First-principles data

compound & space group & theory & bulk modulus [GPa] & experiment \\
\hline
beta-silver(I) iodide & - & r2SCAN+rVV10 & 32 & bulk modulus 24 GPa (295 K) \\
tetragonal Ge$_6$La$_3$N$_{11}$ & P4bm & DFT (r2SCAN) & 112 & - \\
orthorhombic GeLa$_4$P$_2$ & Cmcm & r2SCAN+rVV10 & 60 & - \\
BPH4 & Amm2 & r2SCAN+rVV10 & 19 & - \\
hexagonal As$_4$Ca$_3$P$_2$Sr$_3$ & P$\bar{6}$2m & DFT-PBEsol & 48 & - \\
G-phase Ge$_7$Ni$_{16}$Ti$_6$ & - & DFT (r2SCAN) & 197 & - \\
Al2VS4 & R-3m & r2SCAN+rVV10 & 41 & - \\
cubic CaInMgSr & F$\bar{4}$3m & DFT (r2SCAN) & 29 & - \\
orthorhombic AlAuNbTi & Pmmm & DFT (r2SCAN) & 153 & - \\
Ruddlesden-Popper Fe$_2$O$_6$Sr$_3$ & I4/mmm & DFT (r2SCAN) & 120 & - \\
monoclinic Ir$_2$Ti & C2/m & DFT (r2SCAN) & 288 & - \\
orthorhombic AlO$_5$Sr$_2$V & Ima2 & r2SCAN+U & 135 & - \\
Pd7RhSe4S4 & P-4 & DFT (r2SCAN) & 114 & - \\
tetragonal Bi$_5$VZr$_{10}$ & I422 & DFT (r2SCAN) & 105 & - \\
tetragonal Ge$_2$HfSbTeZr & P4/nmm & r2SCAN+rVV10 & 101 & - \\
Mn2AuTe6 & Pnnm & DFT (r2SCAN) & 33 & - \\